| Formula | Space group | measured | Functional | K0 [GPa] |
|---|---|---|---|---|
| La-Pd-Cu compound LaPd4Cu | #65 | - | r²SCAN | 134 |
| γ-Ca2SiO4 | Pnma | Ca2SiO4 (P21/c): bulk modulus = 103 GPa (powder) | r2SCAN+U | 99 |